Computed values

[HSE06] Ra2LaRuO6 (space group Fm-3m, #225) (remark: not the ground state): softest optical mode frequency at q = 0 (negative if unstable) = 56.40 cm^-1
[r2SCAN + SOC] Ag2HgGeS4 (space group I-42m, #121) (remark: The undoped crystal's own electrons and holes change the coefficient by 10 μV/K or more up to 10¹⁸ per cm³ at 600 K and up to 10¹⁹ at 900 K, and the second set's often at heavier doping and lower temperature too. Those values, of which some even have their sign reversed, hang on the gap, and on giving electrons and holes the same relaxation time. r2SCAN usually makes a gap too narrow. HSE06 gives these bands a gap of 1.22 eV): thermopower S (undoped, T = 300 K) = -682 μV K⁻¹, thermopower S (undoped, T = 600 K) = -327 μV K⁻¹, thermopower S (undoped, T = 900 K) = -216 μV K⁻¹
[r2SCAN shifted to the HSE06 gap] CaCuScSe3 (space group P2_1/m, #11): long-wavelength limit of the optical refractive index n∞ = 2.71, ε∞ = 7.33, real refractive index (589 nm) = 3.05, zero-frequency electronic birefringence Δn(0) = 0.150, optical anisotropy Δn (589 nm) = 0.270, threshold energy for direct absorption of 1 per micrometer = 2.04 eV
[HSE06] Be3Cd2Zn2Te7 (space group R3m, #160): calculated lowest direct bandgap = 2.192 eV
[HSE06] BiScS2 (space group P2/c, #13): calculated electronic band gap Eg with SOC included = 0.00 eV
[r²SCAN] Y4RhAl3 (space group Pmm2, #25): net magnetization = 0.1 μB/atom
[r2SCAN+rVV10] KCd4SbP2 (space group R-3m): n(Sb 5p) per atom summed over filled states = 4.7, Sb 5p-band center vs. VBM (occupied states) = -2.78 eV, n(P 3p) per atom summed over filled states = 4.6, P 3p-band center vs. VBM (occupied states) = -2.81 eV
[HSE06 + SOC] Zr2NiP2 (space group P63/mmc): Sa (undoped, 300 K) = -7 μV K⁻¹, Sa (undoped, 600 K) = -14 μV K⁻¹, Sa (undoped, 900 K) = -19 μV K⁻¹, intrinsic Seebeck coefficient along the c axis at 600 K = -21 μV K⁻¹, intrinsic Seebeck coefficient along the c axis at 900 K = -35 μV K⁻¹
[HSE06] ordered Ga0.625Al0.375Sb (space group R3m, #160): calculated lowest direct bandgap = 1.039 eV
[r2SCAN+U] ZnNiFeF6 (space group P42nm), at 300 K: frequency ω at which the normalized cumulative κL reaches 50% = 74 cm^-1, frequency ω at which the normalized cumulative κL reaches 90% = 190 cm^-1
[r2SCAN+rVV10] Cs3Ag2PuBr9 (space group P-3m1, #164): volume = 34 Å³/atom
[r2SCAN + SOC] C3H4KN7O (space group P2_1, #4), electrons in the conduction band (remark: The electrons are so heavy that they may hop rather than move in bands, which the calculation assumes): Seebeck coefficient at 900 K and a carrier concentration of 1e+18 cm⁻³ = -796 μV K⁻¹, Seebeck coefficient at 900 K and a carrier concentration of 1e+19 cm⁻³ = -598 μV K⁻¹, Seebeck coefficient at 900 K and a carrier concentration of 1e+20 cm⁻³ = -399 μV K⁻¹, Seebeck coefficient at 900 K and a carrier concentration of 1e+21 cm⁻³ = -199 μV K⁻¹
[r²SCAN] K2LiGaAs2 (space group Cmce, #64): volume = 25 Å³/atom; vs measured: volume 24.63 Å³/atom (diffraction)
[r²SCAN] Bi2O3 (space group P-421c): heat of formation = -1.3 eV/atom; vs measured: Bi2O3 (P21/c): formation enthalpy -573.9 kJ/mol
[r2SCAN+U+rVV10] Cu2SbCl6 (space group C2, #5): E_VBM − E_VBM(opposite spin) = 0.25 eV, onset of opposite-spin states above the bottom of the conduction band = 2.58 eV
[r2SCAN+U] YMo2F11 (space group Ibam, #72): calculated minimum vertical gap between the valence and conduction bands = 2.61 eV
[r²SCAN] La2TiVS6 (space group P2_1/c, #14): calculated minimum vertical gap between the valence and conduction bands = 0.44 eV
[PBEsol] Rh5Ge3 (space group Pbam, #55), (100) face, 13.5-Å-thick slab: work function Φ = 4.6 eV
[r2SCAN+rVV10] YSb3Te6 (space group P21/m): heat of formation = -0.5 eV/atom
[r2SCAN with HSE06 band edges] Sr4Ta2O9 (space group P63/m), interstitial Sr, in the growth that favours it most (remark: further charges may be stable): ΔHf (EF = E_VBM + Eg/2) = -0.33 eV
[LDA] VCo2Sn (space group Fm-3m, #225) (remark: doubtful): volume = 13 Å³/atom; vs measured: volume 13.46 Å³/atom (diffraction)
[r2SCAN+rVV10] La6Bi3TeSe2 (space group C2/m, #12): avg. Bader vol. (La) = 24.7 Å³, avg. Bader vol. (Bi) = 45.2 Å³, avg. Bader vol. (Te) = 42.1 Å³, avg. Bader vol. (Se) = 35.7 Å³
[r2SCAN with HSE06 band edges] wurtzite AlN, Zn atom occupying an Al lattice site (ZnAl) (remark: further charges may be stable): transition level ε(0/-) measured from the VBM = 1.30 eV, transition level ε(0/-) measured down from the CBM = 4.30 eV; vs measured: AlN (wurtzite, P63mc): defect level above the valence band 740 meV, or 0.74 eV (film, for Zn, acceptor, photoluminescence)
[r2SCAN+rVV10] theta-CuGa2: heat of formation = -0.1 eV/atom
[r2SCAN+U] CaCu3Mn3TiO12 (space group Im-3), random alloy: alloy mixing energy E_mix = -1.3 meV/atom, symmetric Margules parameter W = -0.034 eV per shared site, net spin magnetic moment per atom = 0.30 μB/atom, mass per unit volume = 5.54 g/cc, unit-cell volume increase over the Vegard value = 0.0 %
[r²SCAN] Sc4Co2PtZn (space group R-3m, #166): largest sphere-integrated spin magnetisation = 1.50 μ_B
[PBEsol] Ti6NbMoC4 (space group R3m, #160): softest optical mode frequency at q = 0 (negative if unstable) = 185.2 cm^-1, ρph(300 K) in the ab plane = 49.69 micro-ohm cm, phonon-limited resistivity along the c axis at 300 K = 56.26 micro-ohm cm, λe-ph = 0.492, electron mean free path at 300 K = 2.894 nm
[r²SCAN] SrY2Ir9 (space group R-3m): unscreened Drude plasma energy = 3.10 eV, lowest plasmon excitation energy = 14.29 eV, −Re(ε)/Im(ε) at a wavelength of 633 nm = 0.30, solar absorptance αs (opaque) = 35 %, luminous transmittance of a 10 nm thick film = 15 %, spectral extent of optical hyperbolicity = 0.00 eV
[r2SCAN+rVV10] Al0.34Sn0.32In0.2Ga0.14Ox glass (remark: a learned potential made the glass): harmonic phonon specific heat at 500 K = 0.546 J/g·K, harmonic phonon specific heat at 600 K = 0.567 J/g·K
[r2SCAN+rVV10] Cs5As2Br12 (space group R-3m, #166), temp. 300 K: frequency at 50% cumulative lattice thermal conductivity for 100 nm grains = 19 cm^-1, frequency at 90% cumulative lattice thermal conductivity for 100 nm grains = 74 cm^-1
[r2SCAN+U] SrMnTaO5 (space group C2/c, #15): effective mass of electrons along the crystallographic b axis = 2.9 m₀, me* (8° from a*) = 7.8 m₀, electron mass 8° off the c-axis = 16 m₀
[r²SCAN] KCaBe2(BO3)2F (space group P-31c), at 300 K: lattice thermal conductivity = 4.6 W m-1 K-1, lattice contribution to thermal conductivity in the isotopically pure limit = 4.6 W m-1 K-1, κ_lat (grain size 100 nm) = 3.7 W m-1 K-1, lattice contribution to the thermal diffusivity = 1.9 mm²/s, CV per unit volume = 2.40 MJ/(m³ K), heat-capacity-weighted anharmonic phonon linewidth as a percentage of frequency = 2.3